DFT results

Bi2OSF2 (Pmc21), (110) surface, 10.3 Å film | HISS+SOC | computed E$_{gap}$ 3.16 eV
Cs2NaTbF6 (Fm-3m) | DFT-HSE06 (remark: 4f levels left out) | computed E$_{gap}$ 9.22 eV
tetragonal LaAg$_{4}$Al$_{2}$ (I4/mmm) | DFT-HSE06 | computed E$_{gap}$ 0.00 eV
TlMoOI4 (C2) | DFT-HSE06 | computed E$_{gap}$ 1.21 eV
LaMgCuP2 (P3m1) | DFT-r2SCAN | computed E$_{gap}$ 0.72 eV
tetragonal ThOTe (P4/nmm), r2SCAN-optimized structure | r²SCAN0 (remark: it relaxed far from the starting structure) | computed E$_{gap}$ 2.35 eV [observed: optical gap = 1.45 eV (at an unstated temperature, by optical absorption, on a single crystal)]
tetragonal Nb$_{8}$Ir (I4/mmm) | DFT-PBEsol | computed E$_{gap}$ 0.00 eV
orthorhombic Sr$_{3}$RhO$_{5}$ (Pnnm) | DFT-r2SCAN | computed E$_{gap}$ 0.00 eV
monoclinic PoTeSe (P2$_{1}$/m) | HSE06 with spin-orbit coupling | computed E$_{gap}$ 0.00 eV
orthorhombic BaCdO$_{2}$ (Pnma) | DFT-HSE06 | computed E$_{gap}$ 2.28 eV
cubic Cs$_{9}$PTe$_{3}$ (Pm$\bar{3}$m), start: HSE06 | G₀W₀@HSE06 with spin-orbit coupling | computed E$_{gap}$ 1.80 eV
monoclinic ZrMo$_{2}$O$_{8}$ (C2/c), -2.25% uniaxial strain parallel to [001] | optB88-vdW | computed E$_{gap}$ 2.94 eV
KInTe2 (I4/mcm) | HSE06+D3 | computed E$_{gap}$ 1.72 eV
rhombohedral BiHgO$_{3}$ (R3) | DFT-HSE06 | computed E$_{gap}$ 1.57 eV
tetragonal Ti$_{2}$Ge (I4/mcm), in the Hf$_{2}$Ge lattice | rev-vdW-DF2 | computed E$_{gap}$ 0.00 eV
monoclinic TlIrCl$_{6}$ (C2) | DFT-HSE06 | computed E$_{gap}$ 2.17 eV
TaAsO5 (P4/n), (100) surface, 10.0 Å film | DFT-HSE06 | computed E$_{gap}$ 4.01 eV
SrSe (R3m), on the lattice of SrS | DFT-HSE06 | computed E$_{gap}$ 2.96 eV [observed: unstrained SrSe (NaCl type, Fm-3m): optical gap = 3.73 eV (300 K, absorption edge)]
monoclinic CsCrSnSe$_{4}$ (Pm) | DFT-HSE06 | computed E$_{gap}$ 1.10 eV
monoclinic Ca$_{2}$Ni$_{2}$Ge (C2/c) | DFT-HSE06 | computed E$_{gap}$ 0.00 eV
tetragonal GdTeF (P4/nmm) | DFT-r2SCAN | computed E$_{gap}$ 0.76 eV
hexagonal ZrNi$_{2}$Cd$_{3}$ (P6/mmm), in the ZrNi$_{2}$Zn$_{3}$ lattice | DFT-HSE06 | computed E$_{gap}$ 0.00 eV
hexagonal Rb$_{6}$HgS$_{4}$ (P6$_{3}$mc) | DFT-HSE06 | computed E$_{gap}$ 2.55 eV
InAl3As4 (P-43m) | DFT-r2SCAN | computed E$_{gap}$ 1.88 eV
TaWO4 (Pmn21) | HSE12s+SOC | computed E$_{gap}$ 0.00 eV
tetragonal Y$_{2}$ScAg (P4mm) | HSEsol | computed E$_{gap}$ 0.00 eV
monoclinic MgMn$_{4}$Ta$_{4}$Nb$_{4}$O$_{24}$ (P2) | DFT-HSE06 | computed E$_{gap}$ 1.29 eV
Y2ScIrGa3SnGe (Pm) | DFT-HSE06 | computed E$_{gap}$ 0.00 eV
VCo3 (P63/mmc), -1.5% biaxial strain in the (0001) plane | DFT-PBEsol | computed E$_{gap}$ 0.00 eV
monoclinic Ba$_{6}$Sb$_{2}$P (P2$_{1}$/c) | DFT-HSE06 | computed E$_{gap}$ 0.00 eV
trigonal PtPdTe$_{3}$S (P3m1), 2D sheet, 1L | rev-vdW-DF2 | computed E$_{gap}$ 0.00 eV
LaCu3S3 (P-31m) | DFT-HSE06 | computed E$_{gap}$ 2.04 eV